At the DFT-HSE06 level, hieratite (potassium silicofluoride) shows a theoretical least direct gap of 9.91 eV. Experiment gives K2SiF6 (Fm-3m) an optical gap of 9.6 eV (powder, 7.3 K, exciton peak in synchrotron VUV luminescence excitation spectrum). At the r2SCAN+U level, GdMo16O44 (P1) shows a theoretical least direct gap of 0.75 eV. According to SCAN, CaTcO3 (Pnma) has a theoretical least direct gap of 1.51 eV. At the DFT-HSE06 level, Zr3WN6 (Ia-3) shows a theoretical least direct gap of 1.86 eV. According to DFT-r2SCAN, LiThAsO (P4/nmm) has a theoretical least direct gap of 0.91 eV and a theoretical band gap with spin-orbit coupling of 0.71 eV. According to DFT-HSE06, tungsten sulfide selenide (WSeS) (C2/m) has a theoretical least direct gap of 1.68 eV and a theoretical band gap with spin-orbit coupling of 1.45 eV. As measured, WSeS (P3m1) has an optical gap of 1.89 eV (film, 1 layer, 4 K, reflectance contrast and photoluminescence). As measured, WSeS (alloy, P63/mmc) has an optical gap of 1.77 eV (1 layer, micro-photoluminescence peak). At the DFT-HSE06 level, RbTaNb12O33 (Pmmm) shows a theoretical least direct gap of 3.43 eV. According to DFT-HSE06, Cs2MnVSe4 (Fddd) has a theoretical least direct gap of 2.18 eV. According to DFT-HSE06, Ag2CrO5 (C2/c) has a theoretical least direct gap of 0.85 eV. According to DFT-HSE06, NdOs3IrSb12 (R-3) (remark: 4f levels left out) has a theoretical least direct gap of 1.11 eV. At the DFT-HSE06 level, C12H6O4·2H2O (P-1) shows a theoretical least direct gap of 3.66 eV and a theoretical band gap with spin-orbit coupling of 3.47 eV. According to DFT-HSE06, Cu2CdGeTe3Se (Cm) has a theoretical least direct gap of 0.71 eV and a theoretical band gap with spin-orbit coupling of 0.50 eV.